[HSE06+BSE] CsCaCl3 [P4/mbm]: binding energy of the lowest direct exciton = 1.138 eV, refractive index at 589 nm with excitons = 1.817 [observed: CsCaCl3 (Pm-3m): refractive index = 1.603 (at 589 nm)]
[r²SCAN shifted to the HSE06 gap] Sr2Ag2F7 [C2/m]: onset of direct absorption at 10 per μm = 1.36 eV
[r2SCAN] SrPtSn [P2_1/c]: volume = 27 Å³ per atom [observed: SrPtSn (Pnma): volume = 23.97 Å³/atom (diffraction)]
[r2SCAN] Ni2AuGa [P4/mmm], -2.4% biaxial strain in the (001) plane (remark: without LO-TO splitting): top optical phonon = 247 cm⁻¹
[r2SCAN] BiAl2BO6 [C2/c]: electron mass (along b) = 1.2 m_e, electron mass (at 4° from [10−1]) = 2.4 m_e, electron mass (at 25° from the normal to the ab plane) = 3.6 m_e
[r2SCAN] La2Cu3Si5 [Ibam]: mean Bader charge (La) = 1.50 e, mean Bader charge (Cu) = -0.39 e, mean Bader charge (Si) = -0.36 e
[r2SCAN] Ti2FeSi2(20-1) surface [C2/m], terminated by Ti over Si, Ti and Si: work function = 3.9 eV
[r2SCAN] BaAlGe [P2_13]: energy of formation = -0.5 eV per atom
[r²SCAN+rVV10] Ga7Te10(11-20) surface [R32], terminated by 2 Te over 2 Ga and Te, from the bulk band edges: surface electron affinity = 4.2 eV
[rVV10] Ti3S4Te2 [P-3m1]: volume = 22 Å³ per atom
[r²SCAN shifted to the HSE06 gap] Hf3N4 [C2/m]: refractive index at long wavelengths = 2.81, electronic permittivity = 7.89, refractive index at 589 nm = 3.10, birefringence at long wavelengths = 0.205, birefringence at 589 nm = 0.272, onset of direct absorption at 1 per μm = 2.15 eV
[r2SCAN] MgCuSn2P4 [I-4]: field gradient Vzz (Mg) = -0.15 ×10²¹ V/m², field gradient's asymmetry (Mg) = 0.00, quadrupole coupling size (Mg) = 0.721 MHz, highest NQR line (Mg) = 0.216 MHz, field gradient Vzz (Cu) = 0.70 ×10²¹ V/m², field gradient's asymmetry (Cu) = 0.00
[r²SCAN+rVV10] MnCuSe2 [P-4m2]: computed band gap = 0.0 eV
[r2SCAN] 2H-MoS2 [P63/mmc], Cl on S's site next to P on S's site: binding energy (positive if they attract) (Cl_S(+1) + P_S(-1) → Cl_S–P_S(0)) = 0.47 eV, binding energy (positive if they attract) (Cl_S(0) + P_S(-1) → Cl_S–P_S(-1)) = 0.03 eV
[HSE12+SOC] Ti2GeSi [Pmma]: volume = 17 Å³ per atom
[r²SCAN+rVV10] Sc(0001) bonded to TiC(001): work of separation = 3.31 J/m², work of adhesion (at most twice the metal's surface energy) = 3.00 J/m², contact angle = 0 degrees, spacing = 1.98 Å
[r2SCAN] Ba3La2Ti2Nb2O15 [P-3m1]: density = 6.24 g/cm³
[r2SCAN] Ce2RhIr [P2_1/m]: states at the Fermi level per eV per atom of its element (Ce 5d) = 0.55, states at the Fermi level per eV per atom of its element (Ce 4f) = 1.55, states at the Fermi level per eV per atom of its element (Rh 4d) = 0.10, states at the Fermi level per eV per atom of its element (Ir 5d) = 0.097
[r²SCAN+rVV10] cubic Ir(100) on cubic TaIr3(100), fit 3: work of separation = 8.08 J/m², shortest distance across = 2.73 Å, contact potential = 0.600 eV
[r²SCAN with spin–orbit coupling] BaAgBi [P63/mmc], electrons (remark: The undoped crystal's own electrons and holes change the coefficient by 10 μV/K or more up to 10¹⁹ per cm³ at 300 K, up to 10²⁰ at 600 K and up to 10²⁰ at 900 K, and the second set's often at heavier doping and lower temperature too. Those values hang on the overlap, and on giving electrons and holes the same relaxation time. r2SCAN can close a real gap): highest power factor over relaxation time (with a coefficient of at least 100 microvolt per K, 300 K) = 15 ×10¹⁰ W/(m K² s)
[r²SCAN with HSE06 band edges] Nb2Pd3Se8 [Pbam], Ce-on-Pd substitution, site 4g at 0.14 0.28 0 (remark: further charges may be stable): zero phonon line (electron capture at charge +2) = 0.78 eV, relaxation energy (electron capture at charge +2) = 0.18 eV, mean phonon energy (electron capture at charge +2) = 13 meV, lower bound on the Huang Rhys factor (electron capture at charge +2) = 13.1, classical barrier to nonradiative capture (electron capture at charge +2) = 0.52 eV, emission peak if radiative (electron capture at charge +2) = 0.60 eV
[r²SCAN with HSE06 band edges] cation-ordered rock-salt Li3NbO4, Li-site vacancy: zero phonon line (electron capture at charge 0) = 4.34 eV, relaxation energy (electron capture at charge 0) = 1.59 eV, mean phonon energy (electron capture at charge 0) = 61 meV, lower bound on the Huang Rhys factor (electron capture at charge 0) = 26.2, classical barrier to nonradiative capture (electron capture at charge 0) = 1.19 eV, emission peak if radiative (electron capture at charge 0) = 2.75 eV
[r2SCAN] LiCuO2 [C2/m]: bulk modulus = 92 GPa
[HSE06] RuONCl3 [Cmcm]: computed least direct gap = 3.28 eV
[r2SCAN] WBe12 [I4/mmm]: bulk modulus = 149 GPa
[PBEsol with spin–orbit coupling] Ca2IrSi [R3m]: superconducting gap = 0.25 meV, gap spread = 110 %, London penetration depth = 64 nm, coherence length = 230 nm, Sommerfeld coefficient with phonon enhancement = 12 mJ/(K² mol of formula units), states of both spins at Fermi level = 0.82 per eV per atom
[r2SCAN] Rb2LiGaF6 [R-3m]: energy of formation = -3.1 eV per atom
[r2SCAN] Ca3Ni3Zn8 [Immm]: interband ε2 (0.5 eV) = 107, interband ε2 (0.75 eV) = 50, interband ε2 (1 eV) = 34, interband ε2 (1.25 eV) = 28, interband ε2 (1.5 eV) = 22, interband ε2 (2 eV) = 17
[r2SCAN] La3Zn4Ga2 [C2/m]: net moment = 0.1 μB per atom
[r²SCAN+U] PbCdMnF6 [P-31c]: mean Bader basin volume (Pb) = 22.7 Å³, mean Bader basin volume (Cd) = 14.7 Å³, mean Bader basin volume (Mn) = 10.0 Å³, mean Bader basin volume (F) = 16.2 Å³
[HSE06] Ge2ZrTiO8 [Imm2]: volume = 10 Å³ per atom
[r2SCAN] hardystonite (Ca2ZnSi2O7): largest shear thickness coupling k2 = 0.7 %, largest clamped film e31f = 0.20 C/m², largest harvesting figure = 0.4 GPa